Simulation summary

According to r²SCAN+rVV10, Cs2NaTbBr6 (Fm-3m, No. 225) has a nearest neighbours (Tb–Br) of 2.78 Å, a nearest neighbours (Na–Br) of 2.84 Å and a nearest neighbours (Cs–Br) of 3.97 Å. At the r²SCAN level, Ag7Al2 (P-3m1, No. 164) shows an interband ε2 (3 eV) of 9.4 and an interband ε2 (5 eV) of 3.5. According to r²SCAN, Ni2Be2P(1 0 1) surface (I4mm, No. 107) (no spin) has a surface energy of 1.2 J/m². At the r²SCAN level, Sr2MgPd3Zn4 (P-4m2, No. 115) shows a plasma frequency of 4.97 eV, a rms Fermi velocity of 6.60 ×10⁵ m/s, a resistivity times mean free path of 14.4 ×10⁻¹⁶ Ω m², a lowest plasma frequency of 4.68 eV, a highest plasma frequency of 5.11 eV and a resistivity times mean free path along best axis of 13.1 ×10⁻¹⁶ Ω m². According to r²SCAN+rVV10, C12H13NO (P2_1, No. 4) has an elastic constant (C44) of 6.7 GPa, an elastic constant (C55) of 8.6 GPa, an elastic constant (C66) of 7.1 GPa, an elastic constant (C15) of 2.1 GPa, an elastic constant (C25) of -0.1 GPa and an elastic constant (C35) of 2.8 GPa. According to HSE06+BSE, Mg2ScTaO6 (R3, No. 146) (+0.75% biaxial strain in the (0001) plane) has a binding energy of the lowest direct exciton of 1.083 eV, an energy of the lowest bright exciton of 5.139 eV and a refractive index at 589 nm with excitons of 2.123. At the r²SCAN+U level, Ca4Ni5Te3O18 (C2/c, No. 15) shows an energy above hull of 78 meV/atom, a density of 5.11 g/cm³ and a formation energy with spin-orbit coupling of -1.830 eV/atom. At the r²SCAN level, Bi3O2(PO4)2 (P-1, No. 2) shows an energy above hull of 55 meV/atom, a cohesive energy of 4.64 eV/atom, a density of 7.17 g/cm³ and a formation energy with spin-orbit coupling of -1.733 eV/atom. At the GGA-PBEsol level, In5As4Sb (I-4, No. 82) shows a lowest optical phonon at the zone centre (negative if imaginary) of 52.30 cm⁻¹, a mean lattice thermal conductivity at 300 K of 12.52 W/(m K), a lattice thermal conductivity across the c axis at 300 K of 12.72 W/(m K), a lattice thermal conductivity along the c axis at 300 K of 12.12 W/(m K) and a mean lattice thermal conductivity at 300 K with a single isotope of each element of 12.54 W/(m K). According to r²SCAN+U, CuCoO2 delafossite (no spin) has a volume of 10 Å³ per atom. As measured, CuCoO2 (R-3m) has a volume of 10.05 Å³/atom (diffraction). At the BEEF-vdW level, thortveitite-type Sc2Ge2O7 (C2/m) (at 12 GPa) shows an onset of strong absorption (10 per μm) of 5.090 eV, a reflectance at 589 nm of 11.09 %, a refractive index at 589 nm of 1.998, an extinction coefficient at 589 nm of 0.000, a refractive index at 193 nm of 2.497 and an extinction coefficient at 193 nm of 0.995. In experiments on Sc2Ge2O7 (C2/m) at ambient pressure, the refractive index is 1.847. According to r²SCAN+U, InTiIrO5 (P2_12_12_1, No. 19) has a volume of 11 Å³ per atom. At the r²SCAN+rVV10 level, UO2(H2PO2)2·H2O (P21/c) shows a rms displacement at 298 K (U, a) of 0.129 Å, a rms displacement at 298 K (U, b) of 0.111 Å, a rms displacement at 298 K (U, c) of 0.129 Å, a rms displacement at 298 K (H, a) of 0.245 Å, a rms displacement at 298 K (H, b) of 0.229 Å and a rms displacement at 298 K (H, c) of 0.225 Å. According to r²SCAN, Hf2Ta4N3 (P42/mnm) has a formation energy of -1.0 eV per atom. At the DD-RSH-CAM level, an O vacancy defect (Vac_O) in monocalcium aluminate-II (site 4e at 0.49 0.66 0.56) (remark: further charges may be stable) shows a transition level above valence band (+2/0) of 5.35 eV and a transition level below conduction band (+2/0) of 3.19 eV. At the TASK level, NaLiMg2B2N4 (C222) shows an electron effective mass of 0.49 electron masses. At the r²SCAN level, Sr7ZrSi6O21 (R-3) (remark: has imaginary modes; without LO-TO splitting) shows a highest zone-center phonon of 1058 cm⁻¹. At the r²SCAN level, SrRuIrSi2 (I-4m2, No. 119) shows a formation energy of -0.9 eV per atom. According to r²SCAN+rVV10, Ga2CrTe4 (P-3m1, No. 164) has a Poisson ratio of 0.34, a density of 5.65 g/cm³ and a hydrostatic bulk modulus of 31.5 GPa. At the r²SCAN+U level, a random alloy of CaV0.625Ti0.375O3 (Pnma) shows a mean sizes of spin moments in atomic spheres (V) of 0.75 μB. According to r²SCAN, WCoP2(10-10) surface (P6_3/mmc, No. 194) (outermost layer P, subsurface WCo) has a work function of 5.1 eV. According to r²SCAN+U, Ba4YbMn3O12 (R-3m, No. 166) has a states at Fermi level with spin-orbit coupling of 0.16 per eV per atom. According to r²SCAN, Mn2AlPb (I4mm) (remark: doubtful: differences from other cells or methods may come from unequal k-meshes, smearings or other settings; without LO-TO splitting) has a highest zone-center phonon of 384 cm⁻¹. At the r²SCAN+rVV10 level, neptunium triiodide (NpI3) (Cmcm, No. 63) shows a largest atomic moment of 3.86 μB and a magnetisation of 0.00 T.